With r2SCAN+U, we obtain for MoO2F (#8) a DOS at the Fermi level of 0.12 per eV per atom.

With HSE06 + spin-orbit coupling, we obtain for the interface of Zn0.125Cd0.875Se0.875Te0.125 with In0.1875Al0.8125P0.0625Sb0.9375, pseudomorphic on GaSb(110) a VBO (Zn0.125Cd0.875Se0.875Te0.125 − In0.1875Al0.8125P0.0625Sb0.9375) of -1.064 eV, a theoretical E_g(Zn0.125Cd0.875Se0.875Te0.125) of 1.289 eV and a theoretical E_g(In0.1875Al0.8125P0.0625Sb0.9375) of 1.274 eV.

Calculations on tantalum pentoxide (Ta2O5) (#12) (+2.4% strain applied along the [100] axis) with DD-r2SCANH yield a theoretical minimum direct band gap of 5.972 eV. Experimentally, unstrained Ta2O5 (Amm2) has a band gap of 4.0 eV (powder, diffuse reflectance).

Calculations on Zr2Hf2CoIrSi4 (#21) with MACE-MPA-0 (machine-learned potential) yield a formation enthalpy of -0.67 eV atom⁻¹.

With r2SCAN, we obtain for YMnRu (#74) a real part of the dielectric constant at a wavelength of 633 nm of -3.6 and an ε_2 at 633 nm of 22.

Calculations on AgV2O6 (#2) with r2SCAN yield an elastic shear modulus of 45.7 GPa, a Young modulus of 119 GPa, a Poisson's ratio σ of 0.30, a crystallographic density D_x of 4.87 g/cm³, a bulk modulus B of 84.4 GPa and a universal anisotropy factor A_U of 1.4.

Calculations on Ca2LaAg2Sn2 (R-3m) with r2SCAN yield a number of 5d electrons per lanthanum atom in filled states of 2.1, a DOS-weighted average of E − E_F over occupied La 5d states of -2.26 eV, a number of 4f electrons per lanthanum atom in filled states of 0.1, a DOS-weighted average of E − E_F over occupied La 4f states of -1.69 eV, a number of 4d electrons per silver atom in filled states of 9.8 and a DOS-weighted average of E − E_F over occupied Ag 4d states of -5.33 eV.

Calculations on AgCuHgGeSe4 (I-4) with r2SCAN+rVV10 yield a formation enthalpy of -0.26 eV atom⁻¹.

Calculations on potassium lanthanum tetraphosphate (KLaP4O12) (#4) with r2SCAN yield an avg. on-site spring constant k of K of 34 N/m, an avg. on-site spring constant k of La of 199 N/m, an avg. on-site spring constant k of P of 1032 N/m and an avg. on-site spring constant k of O of 382 N/m.

With r2SCAN + spin-orbit coupling, we obtain for electrons in Ge4SiS6 (Cc) a (S²σ/τ)_max at T = 300 K of 9.3 ×10¹⁰ W/(m K² s), a (S²σ/τ)_max at T = 600 K of 20 ×10¹⁰ W/(m K² s) and a (S²σ/τ)_max at T = 900 K of 24 ×10¹⁰ W/(m K² s).

Calculations on BaGa3 (#194) with r2SCAN yield a PDOS(E_F) of barium 5d orbitals per eV per atom of Ba of 0.87, a PDOS(E_F) of gallium 4s orbitals per eV per atom of Ga of 0.033 and a PDOS(E_F) of gallium 4p orbitals per eV per atom of Ga of 0.48.

Calculations on ordered CdS0.5Se0.5 (#115) with Stillinger-Weber (force field) (remark: without LO-TO splitting) yield a highest optical phonon frequency at Γ of 375 1/cm.

Calculations on wurtzite mercury sulfide (#186) with Stillinger-Weber (force field) yield a cell volume per atom of 25.1 Å³ per atom. In experiments on HgS (F-43m), the volume is 25.05 Å³/atom (diffraction).

With r2SCAN+rVV10, we obtain for LaZnAsSe (#166) (for T = 300 K) a median group speed of heat-carrying modes in the direction of best heat conduction of 1.5 km s⁻¹ and a median lifetime of phonons carrying heat along the best-conducting direction of 13 ps.

Calculations on Ba2S3 (#109) with r2SCAN+rVV10 yield a distance between nearest sulfur atoms of 2.11 Å and a shortest Ba–S distance of 3.07 Å.

With r2SCAN, we obtain for Ag6IrF12 (#148) (remark: may be too low, without LO-TO splitting) a maximum phonon wavenumber of 554 1/cm.

With PBEsol, we obtain for CuAlHf2O6 (#146) (at a pressure of 8 GPa) a lowest optical-branch frequency at the BZ center (negative for an imaginary mode) of 88.56 1/cm.

Calculations on PbAl(OH)2F3 (P-1) with r2SCAN+rVV10 yield an elastic shear modulus of 23.2 GPa, a Young modulus of 61.6 GPa, a Poisson's ratio σ of 0.33, a crystallographic density D_x of 5.58 g/cm³, a bulk modulus B of 53.6 GPa and a universal anisotropy factor A_U of 2.4. As measured, it has a density of 5.47 g/cm³ (artroeite, single crystal, X-ray cell).

Calculations on N_Se in ordered SrSe0.2S0.8 (#12) with r2SCAN+rVV10 with HSE06 band edges yield an E(+/0) - E_VBM of 0.61 eV, an E_CBM - E(+/0) of 2.68 eV, an E(0/-) - E_VBM of 1.68 eV and an E_CBM - E(0/-) of 1.61 eV.

With r2SCAN+rVV10, we obtain for NbS3Cl (#10) (spin polarization neglected) a cell volume per atom of 22.8 Å³ per atom.

With r2SCAN+rVV10, we obtain for C26H48N2O4 (#2) an electric field gradient (EFG) V_zz at nitrogen nuclei of -9.15 ×10²¹ V/m², a N quadrupolar asymmetry parameter η_Q of 0.46, a magnitude of the N quadrupole coupling constant of 4.52 MHz and a maximum nitrogen nuclear quadrupole resonance (NQR) frequency of 3.91 MHz.

With r2SCAN + spin-orbit coupling, we obtain for ErAgSn (P63mc) (remark: The undoped crystal's own electrons and holes change the coefficient by 10 μV/K or more up to 10²⁰ per cm³ at 300 K, up to 10²⁰ at 600 K and up to 10²¹ at 900 K, and the second set's often at heavier doping and lower temperature too. Those values, of which some even have their sign reversed, hang on the overlap, and on giving electrons and holes the same relaxation time. r2SCAN can close a real gap. In the DFT code and without spin-orbit coupling, HSE06 gives these bands no gap) a Seebeck coefficient at zero doping and T = 300 K of -14 uV/K, a Seebeck coefficient at zero doping and T = 600 K of -25 uV/K and a Seebeck coefficient at zero doping and T = 900 K of -31 uV/K.

Calculations on Cs2CoO3 (#64) with r2SCAN+U yield a formation enthalpy of -1.40 eV atom⁻¹.

Calculations on KAuS (#62) with PET-OMAD-S (machine-learned potential) yield a lowest optical-branch frequency at the BZ center (negative for an imaginary mode) of 21.90 1/cm.

With r2SCAN, we obtain for Sc2HfCo5B2 (#127) a crystallographic density D_x of 8.11 g/cm³.

Calculations on Rb2Se3O7 (#2) with r2SCAN yield a formation enthalpy of -1.18 eV atom⁻¹.

Calculations on amorphous Ti49Hf28Ta23 oxide with r2SCAN+rVV10 (remark: a learned potential made the glass; this method failed its lab check; its conductivities tend to be low) yield an Allen-Feldman thermal conductivity at 600 K of 1.04 W/mK.

Calculations on CrSbF10 (#14) with r2SCAN+U+rVV10 shifted to the HSE06 gap yield a principal refractive index at 589 nm (axis inclined 32° to c) of 1.61, a refractive index along the b axis at 589 nm of 1.63 and a refractive index at 589 nm in a direction 22° from the a axis of 1.72.

With r2SCAN+rVV10 with HSE06 band edges, we obtain for an AlInAs2(112) [zincblende (110)]/Ba2ZnAs2(110) heterostructure a VBO (AlInAs2 − Ba2ZnAs2) of -0.874 eV and a CBO (AlInAs2 − Ba2ZnAs2) of -0.592 eV.

With r2SCAN with HSE06 band edges, we obtain for Br_Se in MgBeSe2 (#122) (remark: further charges may be stable) a number of unpaired electrons per defect of charge +1 of 0.00 and a number of unpaired electrons per defect of charge 0 of 1.

With r2SCAN, we obtain for a random solid solution of Cr0.25Zr0.75B2 (#191) a heat of mixing of 77.2 meV per atom, an alloy interaction parameter of 1.236 eV per shared site, a crystallographic density D_x of 5.81 g/cm³ and a (V − V_Vegard)/V_Vegard of 1.9 %.

Calculations on Y6ZnTe2 (#62) with r2SCAN+rVV10 yield a theoretical band gap with SOC of 0.00 eV.